Simulation summary

Bi$_2$Ni$_4$Zr$_3$Sb$_2$ in #121; r2SCAN + spin-orbit coupling (remark: The undoped crystal's own electrons and holes change the coefficient by 10 μV/K or more up to 10¹⁸ per cm³ at 600 K and up to 10¹⁹ at 900 K, and the second set's often at heavier doping and lower temperature too. Those values, of which some even have their sign reversed, hang on the gap, and on giving electrons and holes the same relaxation time. HSE06 gives these bands a gap of 0.59 eV); σ/τ (undoped, 300 K): 5.1e-05 ×10¹⁸ per Ω m s; σ/τ (undoped, 600 K): 0.035 ×10¹⁸ per Ω m s; σ/τ (undoped, 900 K): 0.40 ×10¹⁸ per Ω m s
RuCa$_2$NaO$_6$ in #14; r2SCAN; Ru atomic magnetic moment μ(Ru): 0.54 Bohr magnetons
filled skutterudite Fe$_4$SrP$_{12}$; r2SCAN; Fe 3d orbital occupancy per atom: 7.1; centroid of the occupied Fe 3d PDOS (E$_F$ = 0): -1.50 eV; P 3p orbital occupancy per atom: 3.5; centroid of the occupied P 3p PDOS (E$_F$ = 0): -3.93 eV
NbCuO$_3$ in #12, +1.5% [001] uniaxial strain, lateral dimensions fixed; PBEsol (remark: doubtful); effective mass of electrons: 1.59 m0
MoAl$_5$O$_9$ in #147; r2SCAN (remark: the crystal is unstable); reaction exothermicity with solid nickel: 0.45 eV per Ni atom
Ta2Rh9Cu in P4/mmm; r2SCAN; hyperbolic window width: 0.00 eV; interband ε$_2$ averaged over 800–2500 nm: 62
VNa$_8$P$_4$ in #227; r2SCAN; D(E$_F$): 0.17 per eV per atom
Nb3CrC2N2 in P3m1; MS-B86bl; reflectance at 589 nm: 43.90 %; real part of the complex refractive index at 589 nm: 3.590; Im(ñ) at 589 nm: 2.128; real part of the complex refractive index at 193 nm: 2.252; Im(ñ) at 193 nm: 2.296
Rb2PdBr4 in P4/mmm; r2SCAN+rVV10; effective mass of electrons: 0.90 m0
Np$_3$FrO$_9$ in #2; r2SCAN+U; maximum local spin magnetic moment μ$_{spin}$ within a sphere: 1.80 Bohr magnetons
Zn$_7$Au$_4$Ag in #2; r2SCAN; electric field gradient V$_{zz}$ at Ag: -11.0 ×10²¹ V/m²; quadrupole asymmetry parameter for silver: 0.76
Pnma IrSi(011) covered by P4/mmm Ba$_2$Nb$_5$O$_9$(001); r2SCAN+rVV10; separation work: 1.63 J/m²; shortest interatomic distance across the interface: 1.79 Å; work function of Ba$_2$Nb$_5$O$_9$ minus that of IrSi: -2.02 eV
P63/mmc NbSe2(0001) on I4/mmm PbF4(001); r2SCAN+rVV10; shortest interatomic distance across the interface: 2.87 Å; interface dipole: -2.57 eV
Y$_3$PTe$_2$, film with its surfaces parallel to the (10-10) planes, approximately 11 Å thick, indexed in the unit cell of the ordered structure; HISS; theoretical energy gap: 0.0 eV
ScTlS$_2$ in #166; HSE06; theoretical energy gap: 1.3 eV [experiment: ScTlS2 (P63/mmc): band gap = 1.51 eV (optical)]
C$_{14}$H$_{15}$BrN$_2$O in #4; r2SCAN+rVV10 shifted to the HSE06 gap; long-wavelength refractive index: 1.72; electronic dielectric constant: 2.94; real part of the complex refractive index at 589 nm: 1.75; optical birefringence (λ → ∞): 0.126; 589 nm birefringence: 0.142; V-number: 32
GaYO$_2$S in #99; r2SCAN (remark: doubtful); reciprocal of the direction-averaged inverse hole effective mass: 0.767 m0
WFe$_2$Ba$_3$O$_9$ in #186, calculated at 300 K; r2SCAN+U; median phonon MFP for thermal transport: 23 nm; median speed of heat-carrying phonons: 2.5 km s⁻¹; median τ$_{ph}$ (heat carriers): 7.4 ps
InMn$_3$Sb$_5$ in #191; r2SCAN + spin-orbit coupling; magnetocrystalline anisotropy energy per unit volume: -2.33 MJ/m³; magnetic anisotropy energy (MAE): -1.1 meV per magnetic atom
ZnCaOSe in #160; rev-vdW-DF2; mean atomic volume: 19 Å^3/atom
AlNiS$_2$ in #24; r2SCAN; average on-site IFC (Ni): 92 N/m; average on-site IFC (Al): 195 N/m; average on-site IFC (S): 182 N/m
SnGe$_3$O$_4$ in #1, biaxially strained by +2.25% in the (001) plane, cell otherwise fixed; rVV10; lowest Γ-point phonon frequency excluding acoustic modes (imaginary reported as negative): 83.75 1/cm
Be–GaAs(110) interface; r2SCAN with HSE06 band edges (remark: this method failed a lab check: a barrier's change between two contacts on one III–V crystal; this method failed a lab check: a barrier's change between two nitrides or other such compounds on Si or Ge); n-SBH: 0.396 eV; p-SBH: 0.829 eV [experiment: Be on GaAs: Schottky barrier for electrons = 0.82 eV (single crystal, (110) face, n-type, clean surface, C/V)]
SnHgRb$_2$Te$_4$ in #121; HSE06 + spin-orbit coupling; thermopower S (undoped, a direction, 600 K): -511 μV K⁻¹; thermopower S (undoped, a direction, 900 K): -359 μV K⁻¹; Seebeck coefficient S$_c$ of the undoped material at 600 K: -429 μV K⁻¹; Seebeck coefficient S$_c$ of the undoped material at 900 K: -280 μV K⁻¹
Y4MnOSe6 in P63mc, hexagonal; r2SCAN; highest phonon frequency ω$_{max}$: 424 1/cm; frequency of the uppermost LO branch as q → 0: 424 1/cm; mean phonon frequency: 156 1/cm; Debye temperature from the first moment of the phonon density of states: 300 K; max. phononic bandgap width: 138 1/cm; zero-point energy (ZPE): 29.1 meV atom⁻¹
NiAl(110) on Sc-ended ScB2(0001) (aluminium diboride structure); r2SCAN+rVV10; ideal work of separation (W$_{sep}$): 3.31 J/m²; adhesion energy W$_{ad}$ (capped at twice the metal's surface energy): 3.31 J/m²; contact angle: 49 °; interfacial spacing d: 2.43 Å
half-Heusler MgLiSb; r2SCAN; formation enthalpy: -0.5 eV atom⁻¹
Pt$_2$RhB in #8; r2SCAN; volume-normalised absorption cross-section of a small spherical particle in water over 400–700 nm: 18 μm²/μm³; volume-normalised absorption cross-section of a small spherical particle in water over 700–1350 nm: 3.5 μm²/μm³
Rb2Cd2PAs in P3m1, on the lattice of Rb2Ge2PAs; HSE06; theoretical energy gap: 0.0 eV
RhPtAgO$_4$ in #74; r2SCAN; electric field gradient V$_{zz}$ at Ag: -1.63 ×10²¹ V/m²; quadrupole asymmetry parameter for silver: 0.71; electric field gradient V$_{zz}$ at Rh: 3.80 ×10²¹ V/m²; quadrupole asymmetry parameter for rhodium: 0.38
Cu4SiP8 in I41/a; HSE06; theoretical energy gap: 2.0 eV
Bi$_3$Au$_8$Sr in #160; r2SCAN; electric field gradient V$_{zz}$ at Sr: -0.41 ×10²¹ V/m²; quadrupole asymmetry parameter for strontium: 0.00; abs(C$_Q$) for Sr: 3.00 MHz; Sr NQR frequency ν$_{NQR}$ (highest line): 0.500 MHz